| Compound | Symmetry | System | measured | Theory | Volume [Å³ per atom] |
|---|---|---|---|---|---|
| tetragonal TlRb4SbCl12 | #123 | - | - | r2SCAN+rVV10 | 28.4 |
| hexagonal ZnPd2Y | #194 | - | - | rMS-RPBEl | 18.6 |
| ZnTa2O6 | Imm2 | - | ZnTa2O6 (Pbcn): volume 11.32 Å³/atom (diffraction) | r²SCAN | 12.1 |
| monoclinic CaSrSCl2 | #10 | - | - | rVV10 | 27.6 |
| La3B2C2N2 | C2/m | -0.5% biaxial strain in the (100) plane | - | GGA-PBEsol | 15.2 |
| monoclinic zinc tungsten oxide | #15 | - | ZnWO4 (P2/c): volume 11.07 Å³/atom (293 K, diffraction) | vdW-DF-cx | 11.8 |
| tetragonal NiRh4Ir4 | #139 | - | - | GGA-PBEsol | 13.4 |
| GeN | Pnnm | - | - | r²SCAN | 14.7 |
| stishovite (SiO2) | P42/mnm | - | volume 7.75 Å³/atom (diffraction) | MACE-MPA-0+D3(BJ) (machine-learned potential) | 8.0 |
| CeRh2Sn | Amm2 | - | - | r²SCAN | 19.3 |
| orthorhombic GeSc2S2Te2 | #44 | - | - | GGA-PBEsol | 24.0 |
| rhombohedral BiSnCu | #166 | at 6 GPa | - | r2SCAN+SOC | 22.6 |
| hexagonal ordered W0.5Mo0.5Se2 | #187 | P-6m2 order with 0% unlike pairs | - | r2SCAN+D3(BJ) | 20.5 |
| monoclinic C10H10F4N3NbO | #9 | - | - | r2SCAN+rVV10 | 9.7 |
| tetragonal In2Au | #140 | - | In2Au (Fm-3m): volume 22.91 Å³/atom (diffraction) | GGA-PBEsol | 21.7 |
| TiTa7 | Pm-3 | - | - | r²SCAN | 18.2 |